Computed values

compound & symmetry & case & method & remark & result & measured \\
\hline
tetragonal Pd$_6$AgZn & P4/mmm & - & DFT (r2SCAN) & - & elastic tensor component C$_{11}$ 191 GPa; elastic tensor component C$_{12}$ 148 GPa; elastic tensor component C$_{13}$ 155 GPa; elastic tensor component C$_{33}$ 193 GPa; elastic tensor component C$_{44}$ 66.7 GPa; elastic tensor component C$_{66}$ 55.4 GPa & - \\
La3Pt4Si2 & C2/m & - & DFT (r2SCAN) & - & DOS(E$_F$) (with SOC) 0.51 per eV per atom; cohesive energy with SOC 5.81 eV atom⁻¹ & - \\
orthorhombic perovskite NaNiF$_3$ & - & - & r2SCAN+U & - & magnetic moment 0.00 Bohr magnetons per atom & NaNiF3 (phase not stated): saturation moment per atom = 0.0118 μB (in a saturating field, 77 K, weak ferromagnetic moment of canted antiferromagnet) \\
InAlSe2 & C2/c & holes & r2SCAN + spin-orbit coupling & The undoped crystal's own electrons and holes change the coefficient by 10 μV/K or more up to 10¹⁸ per cm³ at 600 K and up to 10¹⁹ at 900 K, and the second set's often at heavier doping and lower temperature too. Those values, of which some even have their sign reversed, hang on the gap, and on giving electrons and holes the same relaxation time. r2SCAN usually makes a gap too narrow. HSE06 gives these bands a gap of 0.56 eV & peak thermoelectric power factor per relaxation time at 300 K 5.9 ×10¹⁰ W/(m K² s); peak thermoelectric power factor per relaxation time at 600 K 17 ×10¹⁰ W/(m K² s); peak thermoelectric power factor per relaxation time at 900 K 32 ×10¹⁰ W/(m K² s) & - \\
trigonal CdSb$_2$O$_6$ & P$\bar{3}$1m & - & DFT (LDA) & - & calculated largest E$_g$ near the Fermi energy 1.588 eV; calculated HOMO-LUMO gap 1.588 eV & band gap = 3.48 eV (powder, diffuse reflectance) \\
monoclinic Sr$_6$Y$_2$Al$_4$O$_{15}$ & C2 & - & DFT (r2SCAN) & signs depend on the cell's orientation & piezoelectric stress coefficient e$_{34}$ 0.08 C/m²; piezoelectric stress coefficient e$_{36}$ 0.10 C/m² & - \\
orthorhombic BaPbMnSe$_3$ & Cmcm & - & r2SCAN+rVV10 & - & electron effective mass along c 0.29 m_e; electron effective mass along the a axis 1.7 m_e; m$_e$*[010] 4.0 m_e & - \\
rhombohedral Ba$_2$LaIrO$_6$ & R$\bar{3}$ & - & DFT (r2SCAN) & - & magnetic moment 0.20 Bohr magnetons per atom & - \\
monoclinic Ba$_2$V$_4$Te$_3$O$_{18}$ & C2/c & - & MS2 & - & V/N 15.2 Å³ per atom & volume = 15.09 Å³/atom (293 K, diffraction) \\
orthorhombic Cu$_5$Ge & Cmmm & - & DFT-PBEsol & - & calculated band gap E$_g$ 0.00 eV & - \\
V3Si & I-42m & - & DFT (r2SCAN) & - & E$_f$ -0.39 eV atom⁻¹ & V3Si (Pm-3n): formation enthalpy = -150.62 kJ/mol (298 K) \\
orthorhombic Hf$_3$TeSe & Cmcm & - & rVV10 & - & K$_0$ 51 GPa & - \\
trigonal Y$_2$HfAs$_3$ & P$\bar{3}$m1 & - & DFT (r2SCAN) & - & mean imaginary dielectric constant ε₂ due to interband transitions at wavelengths of 800 to 2500 nm 13 & - \\
triclinic BaSrIn$_4$O$_8$ & P1 & - & DFT-PBEsol & - & calculated band gap E$_g$ 1.25 eV & - \\
tetragonal CsEuI$_2$Cl & P4/mbm & 151Eu Mössbauer effect & r2SCAN+rVV10 & - & δ$_{IS}$ (Eu, rel. to EuF$_3$) -13.3 mm/s; quadrupolar coupling constant at the Eu nucleus -16.59 mm/s; V$_{zz}$(Eu) -13.2 ×10²¹ V/m²; Eu-site field-gradient asymmetry parameter 0.00 & - \\
Ca5Ag2Zn & I4/mcm & - & DFT (r2SCAN) & - & V$_{zz}$(Ag) -4.50 ×10²¹ V/m²; Ag-site field-gradient asymmetry parameter 0.01; V$_{zz}$(Zn) -0.40 ×10²¹ V/m²; Zn-site field-gradient asymmetry parameter 0.00; absolute value of the nuclear quadrupole coupling constant of zinc 1.19 MHz; Zn NQR frequency ν$_{NQR}$ (highest line) 0.356 MHz & - \\
BiSbO4 & P1 & - & hybrid DFT (HSE06) & - & calculated band gap E$_g$ 2.41 eV & - \\
monoclinic Rb$_2$K$_2$Hg$_2$O & C2/m & - & hybrid DFT (HSE06) & - & calculated band gap E$_g$ 0.00 eV & - \\
triclinic TlInP$_2$Se$_6$ & P$\bar{1}$ & - & r2SCAN+rVV10 & - & average electron effective mass 0.67 m_e & - \\
tetragonal SrAg$_2$Se$_2$ & I4/mmm & - & DFT-PBEsol & - & K$_0$ 61 GPa & - \\
(001)-oriented tetragonal Cu$_2$BeSiS$_4$ surface & I$\bar{4}$2m & terminated by half a layer of Cu over 2 S, from the bulk band edges & hybrid DFT (HSE06) & - & surface electron affinity 2.29 eV & - \\
trigonal MgAl$_4$Ti$_5$N$_{10}$ & P3m1 & - & PBEsol with the coupling to phonons & - & Sommerfeld coefficient 22.28 mJ/(mol K²) & - \\
amorphous Ta93Si7 oxide & - & - & r2SCAN+rVV10 & a learned potential made the glass; this method failed its lab check; its conductivities tend to be low & Allen–Feldman κ at 600 K 0.736 W/m·K & - \\
orthorhombic Sr$_2$RhPdSn$_4$ & Amm2 & - & DFT (r2SCAN) & - & E$_f$ -0.69 eV atom⁻¹ & - \\